First-principles data

Hf2CS MAX phase (P63/mmc) by DFT (r2SCAN) => V/N 14.8 Å^3/atom
GeNb$_{3}$C$_{3}$Sn (Pmm2, No. 25), +1% biaxial strain in the (001) plane by r2SCAN+rVV10 => V/N 16.9 Å^3/atom
CsRb3O2 (Pn-3m) by r2SCAN+rVV10 => V/N 26.3 Å^3/atom
AgSnBi2Te4 (P2/m), at 8 GPa by DFT (PBEsol) => V/N 26.4 Å^3/atom
HfNbC (R3m, No. 160) by optB88-vdW => V/N 15.3 Å^3/atom
MnCuSb (F-43m) by DFT (r2SCAN) => V/N 18.8 Å^3/atom
Ca2YTaN4 (P2/m) by DFT (r2SCAN) => V/N 13.4 Å^3/atom
C$_{2}$H$_{6}$Cl$_{5}$SeTa (Cmc2$_{1}$, No. 36) by r2SCAN+D3(BJ) => V/N 17.2 Å^3/atom
Sc5CBi2Sb (P4/mmm) by DFT (r2SCAN) => V/N 22.8 Å^3/atom
MgCd3HgO5 (P1) by MACE-MPA-0 (machine-learned potential) => V/N 16.2 Å^3/atom
Cu$_{2}$Hg$_{0.25}$Co$_{0.75}$SnS$_{4}$ (I$\bar{4}$2m, No. 121), randomly mixed alloy by DFT (r2SCAN) => V/N 19.8 Å^3/atom
Tm$_{3}$YO$_{6}$ (Ibca, No. 73) by hybrid DFT (HSE06) => V/N 14.2 Å^3/atom
Sr4CrTa3O12 (Im-3m) by r2SCAN+U => V/N 12.8 Å^3/atom
NaLiN6 (P2/m) by DFT (r2SCAN) => V/N 12.1 Å^3/atom
TlGaF$_{6}$ (R$\bar{3}$, No. 148) by DFT (PBEsol) => V/N 13.7 Å^3/atom
ordered CaS$_{0.25}$Se$_{0.75}$ (Cmmm, No. 65) by PET-OMat-S (machine-learned potential) => V/N 25.7 Å^3/atom
1T-NbS$_{2}$ (P$\bar{3}$m1, No. 164), at 1 GPa by HSE06+D3(BJ) => V/N 17.4 Å^3/atom
Sr$_{2}$LaCoO$_{5}$ (P2$_{1}$/m, No. 11) by r2SCAN+U => V/N 14.9 Å^3/atom
NiPt$_{2}$Ge$_{2}$ (P4/mbm, No. 127), at 5 GPa by PET-OMat-S (machine-learned potential) => V/N 15.0 Å^3/atom
CuZn$_{2}$SbSe$_{4}$ (I$\bar{4}$2m, No. 121) by r2SCAN+rVV10 => V/N 24.6 Å^3/atom
C$_{9}$H$_{9}$NO$_{2}$ (P$\bar{1}$, No. 2), +2.4% biaxial strain in the (001) plane by HSE06+D3 => V/N 9.2 Å^3/atom [observed: unstrained C9H9NO2 (P-1): volume 9.22 Å³/atom (150 K, diffraction)]
Ca3Pd2Au7 (R-3m) by DFT (r2SCAN) => V/N 20.3 Å^3/atom
TiNb$_{2}$In$_{2}$ (R$\bar{3}$m, No. 166) by DFT (r2SCAN) => V/N 19.1 Å^3/atom
Al4BAs5 (R3m) by rev-vdW-DF2 => V/N 21.7 Å^3/atom
Ba2Mg3O5 (Cmc21) by r2SCAN+rVV10 => V/N 14.3 Å^3/atom
LaSn$_{2}$Ge (P4/mmm, No. 123) by DFT (r2SCAN) => V/N 25.7 Å^3/atom
Nb4ZnC2S (P-6m2) by SG4 => V/N 13.7 Å^3/atom
TiTeS (C2/m, No. 12) by r2SCAN+rVV10 => V/N 24.5 Å^3/atom
BeHgZn2S4 (R3m), -0.75% uniaxial strain along [1-100] by PET-OMAD-S+D3(BJ) (machine-learned potential) => V/N 18.6 Å^3/atom
K$_{2}$BiAuCl$_{6}$ (P1, No. 1) by r2SCAN+rVV10 => V/N 30.1 Å^3/atom
Fe$_{4}$Co$_{5}$ (I4/mmm, No. 139) by hybrid DFT (HSE06) (remark: doubtful: it relaxed to a cell whose proportions differ from the given one's by over 8%) => V/N 12.0 Å^3/atom
InNbO$_{4}$ (P2/c, No. 13), +2% biaxial strain in the (001) plane by hybrid DFT (HSE06) => V/N 12.3 Å^3/atom [observed: unstrained InNbO4 (P2/c): volume 11.96 Å³/atom (diffraction)]